Crystal	Symmetry	Case	Theory	Result	experiment
ordered LaI₂.₂₅Br₀.₇₅	Pm, monoclinic	-	r²SCAN+rVV10	net magnetic moment 0.0 μB/atom	-
AlCmO₃	R3̄c, rhombohedral	-	r²SCAN, averaged at 300 K	mean hole mass 2.06 mₑ	-
In₆Cd₃Ir₂K	P6/mmm, hexagonal	-	r2SCAN meta-GGA	volume 24 Å³/atom	-
ScBeYO₄	Pnma, orthorhombic	-	r2SCAN meta-GGA	volume 12 Å³/atom	-
P₅Te	C2/m, monoclinic	-	r²SCAN+rVV10	density 3.47 g/cm³; energy above competing phases 127 meV/atom; cohesive energy 3.25 eV/atom; states at Fermi level 0.08 per eV per atom	-
BiIrTe	R3	-	rev-vdW-DF2	calculated least direct gap 0.60 eV	-
rock-salt SrTe	Fm-3m	at 2 GPa	PBE+D3	calculated smallest direct gap 2.353 eV	SrTe (Fm-3m) at ambient pressure: smallest direct gap 3.6 eV (optical spectroscopy)
rock-salt ScSe	-	-	DFT (PBEsol)	elastic constant C44 23.19 GPa; Poisson's ratio (Hill average) 0.294; longitudinal speed of sound in a polycrystal 5.352 km/s; transverse speed of sound in a polycrystal 2.889 km/s; elastic Debye temperature 355.5 K	-